DFT results

crystal & symmetry & functional & result & observed \\
\hline
LiCo₂Si & Fm3̄m, cubic & PBEsol+DMFT & electronic heat capacity coefficient γ 4.784 mJ/(mol K²) & - \\
CaRh₃Si₂ & P6/mmm, hexagonal & PBEsol+DMFT & electronic heat capacity coefficient γ 5.526 mJ/(mol K²) & - \\
Pd₂Ni & I4/mmm, tetragonal & PBEsol+DMFT & electronic heat capacity coefficient γ 32.16 mJ/(mol K²) & - \\
TaNiGe & Pnma, orthorhombic & PBEsol+DMFT & electronic heat capacity coefficient γ 3.516 mJ/(mol K²) & - \\
ordered Mg₀.₈Cd₀.₂S & P3m1, trigonal & r2SCAN & vibrational entropy (50 K) 5.8 J/(mol K); vibrational entropy (100 K) 16.8 J/(mol K); vibrational entropy (200 K) 38.4 J/(mol K); vibrational entropy (298 K) 55.2 J/(mol K); vibrational entropy (600 K) 87.8 J/(mol K); vibrational entropy (1000 K) 112.8 J/(mol K) & - \\
Rb4K3F8 & C2/m & r2SCAN & energy above hull 83 meV/atom; cohesive energy 3.48 eV/atom; states at Fermi level 1.00 per eV per atom; unenhanced Sommerfeld coefficient 35.4 mJ/(mol K²); density 3.00 g/cm³ & - \\
W₃MnB₃ & Cmcm, orthorhombic & r2SCAN & energy above hull 34 meV/atom; cohesive energy 6.91 eV/atom; states at Fermi level 0.41 per eV per atom; unenhanced Sommerfeld coefficient 6.72 mJ/(mol K²); density 14.51 g/cm³; formation energy with spin-orbit coupling -0.366 eV/atom & - \\
MgAu₄ & Imma, orthorhombic & r2SCAN & energy above hull 30 meV/atom; cohesive energy 3.38 eV/atom; states at Fermi level 0.28 per eV per atom; unenhanced Sommerfeld coefficient 3.25 mJ/(mol K²); density 15.21 g/cm³; formation energy with spin-orbit coupling -0.310 eV/atom & - \\
Pt₅SnSi & P4/mmm, tetragonal & r2SCAN & energy above hull 0.0 meV/atom; cohesive energy 5.76 eV/atom; states at Fermi level 0.14 per eV per atom; unenhanced Sommerfeld coefficient 2.31 mJ/(mol K²); density 16.72 g/cm³; formation energy with spin-orbit coupling -0.525 eV/atom & - \\
beta-NbON & - & r2SCAN & vibrational entropy (50 K) 1.2 J/(mol K); vibrational entropy (100 K) 7.5 J/(mol K); vibrational entropy (200 K) 26.4 J/(mol K); vibrational entropy (298 K) 44.7 J/(mol K); vibrational entropy (600 K) 87.9 J/(mol K); vibrational entropy (1000 K) 123.6 J/(mol K) & - \\
Cu₂SnS₃ & Imm2, orthorhombic & r2SCAN & energy above hull 19 meV/atom; cohesive energy 3.74 eV/atom; states at Fermi level 0.014 per eV per atom; unenhanced Sommerfeld coefficient 0.18 mJ/(mol K²); density 4.74 g/cm³; formation energy with spin-orbit coupling -0.419 eV/atom & Cu2SnS3 (Cc): formation enthalpy = -263.8 kJ/mol, or -0.4557 eV/atom (powder, measured enthalpy of 2CuS + SnS reaction); Cu2SnS3 (ZnS type, F-43m): density = 4.74 g/cm³ (X-ray) \\
AgCuO₂ & Pmmm, orthorhombic & r2SCAN & lowest optical phonon at the zone centre (negative if imaginary) 97.91 cm⁻¹; mean linear thermal expansion coefficient at 300 K 4.825 10⁻⁶/K; mean Grüneisen parameter at 300 K 0.601; heat capacity at constant pressure at 300 K 84.36 J/(mol K); entropy at 298.15 K 102.92 J/(mol K) & - \\
Sc₃NiB₇ & Cmcm, orthorhombic & r2SCAN & energy above hull 62 meV/atom; cohesive energy 6.19 eV/atom; states at Fermi level 0.30 per eV per atom; unenhanced Sommerfeld coefficient 7.9 mJ/(mol K²); density 4.15 g/cm³ & - \\
Ca₂Pt₃Zn & R3̄m, rhombohedral & r2SCAN & energy above hull 0.0 meV/atom; cohesive energy 4.76 eV/atom; states at Fermi level 0.29 per eV per atom; unenhanced Sommerfeld coefficient 4.14 mJ/(mol K²); density 11.02 g/cm³; formation energy with spin-orbit coupling -0.956 eV/atom & - \\
Zr3TaC4 & Cmmm & r2SCAN & energy above hull 1 meV/atom; cohesive energy 7.89 eV/atom; states at Fermi level 0.19 per eV per atom; unenhanced Sommerfeld coefficient 3.60 mJ/(mol K²); density 8.35 g/cm³; formation energy with spin-orbit coupling -0.957 eV/atom & - \\
C₄H₈Li₂O₈ & P1̄, triclinic & r²SCAN+rVV10 & isochoric heat capacity (50 K) 37 J/(mol K); isochoric heat capacity (100 K) 95 J/(mol K); isochoric heat capacity (200 K) 180 J/(mol K); isochoric heat capacity (298 K) 244 J/(mol K); isochoric heat capacity (600 K) 370 J/(mol K); isochoric heat capacity (1000 K) 444 J/(mol K) & - \\